Computed values

PBE0@PBE predicts that Ag2AlGaSe4 in I-4 has a calculated band-gap energy of 2.3 eV.
r²SCAN predicts that HfAuGa in P6_3mc has a calculated band-gap energy of 0.0 eV.
PBE+D3(BJ) gives a sheet of BiSbTe3 in P2/m (2 layers thick) a cleavage energy E_cl of 0.5 J/m2.
r2SCAN+rVV10 gives Tl2OsBr6 in I4/mmm a largest atomic magnetic moment of 1.20 Bohr magnetons and a net magnetization of 0.00 T.
LDA gives a sheet of ordered In0.75Ga0.25S in Cm (1L) a cleavage energy E_cl of 0.2 J/m2.
r2SCAN+rVV10 gives Er2MgSe4 in Fd-3m (remark: 4f moments left out) a magnetic moment of 0.0 μ_B/atom.
PBEsol predicts that RbO3Br in R3m ((0001) plane strained biaxially by +1%, remaining dimensions unchanged) has a strain energy E_s of 0.264 meV per atom and a ⟨σ_∥⟩ (tension positive) of 0.540 GPa.
PBEsol gives ordered Mg0.5Zn0.5O in P3m1 an elastic stiffness constant C33 of 170.3 GPa, an elastic stiffness constant C44 of 42.80 GPa, a Poisson's ratio from the Hill-averaged bulk and shear moduli of 0.355, a polycrystalline longitudinal sound velocity of 6.644 km/s, a transverse sound velocity v_t of the polycrystalline aggregate of 3.152 km/s and a Debye temperature derived from elastic moduli of 463.3 K.
r²SCAN gives double perovskite Ba2MgWO6 in Fm-3m a calculated band-gap energy of 3.3 eV.
r2SCAN+rVV10, from the Fermi surface gives Ni2TaTe3 in P21/m an average plasma frequency of 1.92 eV.
r²SCAN predicts that cubic Rb2Se (biaxial ε_∥ = -2.25%, (001) plane) (remark: doubtful) has a m_h* (harmonic average over directions) of 2.451 m₀.
r²SCAN predicts that fcc NbH2 has a cell volume per atom of 8 Å3/atom. Experiment gives it a volume of 7.92 Å³/atom (diffraction).
HSE06 gives Ra2BiTaO6 in Fm-3m a formation energy per atom of -2.5 eV/atom.
r²SCAN predicts that Na2TeO4 in C2/m has a ρ of 4.30 g/cm3 and an E_coh of 3.72 eV/atom. Experiment gives Na2TeO4 (orthorhombic, Pbcn) a density of 4.28 g/cm³ (measured density).
PBE0@PBE predicts that tetragonal BaO2 in I4/mmm (-1.2% biaxial strain in the (001) plane) has a calculated band-gap energy of 4.7 eV.
r²SCAN gives RbNbO3 in P4mm a ρ of 4.64 g/cm3, a formation energy ΔE_cp relative to the most competing phases of 19 meV per atom and an E_coh of 5.85 eV/atom.